Simulation summary

At the r²SCAN level, MgGa<sub>2</sub>Si(BO<sub>3</sub>)<sub>4</sub> in R-3 shows a V/N of 8.5 Å³/atom.
According to GGA-PBEsol, Y<sub>3</sub>AuZn<sub>2</sub> in P4/mmm has a V/N of 21.9 Å³/atom.
At the SevenNet-0 (machine-learned potential) level, SrNiRuSi2 in I-4m2 shows a V/N of 17.9 Å³/atom.
At the rVV10 level, ordered AuBr<sub>0.5</sub>I<sub>0.5</sub> in P-42<sub>1</sub>m shows a V/N of 30.5 Å³/atom.
According to GFN1-xTB (tight binding), anatase titanium dioxide has a V/N of 10.2 Å³/atom. As measured, it has a volume of 11.35 Å³/atom (298 K, diffraction).
At the r²SCAN level, Ti<sub>4</sub>MoCo<sub>3</sub> in P4/mmm shows a V/N of 13.6 Å³/atom.
At the r2SCAN+rVV10 level, Fe<sub>2</sub>PdS<sub>4</sub> in P4<sub>1</sub>22 shows a V/N of 17.2 Å³/atom.
According to MACE-MPA-0 (machine-learned potential), Y<sub>3</sub>Co<sub>7</sub>Au<sub>2</sub> in R-3m has a V/N of 16.0 Å³/atom.
At the GGA-PBEsol level, HfSnS<sub>4</sub> in P-4m2 shows a V/N of 22.6 Å³/atom.
At the r²SCAN level, LaMgAl<sub>3</sub>C<sub>2</sub>N<sub>2</sub> in C2/m shows a V/N of 12.6 Å³/atom.
According to SevenNet-0 (machine-learned potential), RuVO3 in R-3 has a V/N of 10.8 Å³/atom.
According to LDA, Pd<sub>3</sub>Zn in Pm-3m has a V/N of 13.8 Å³/atom.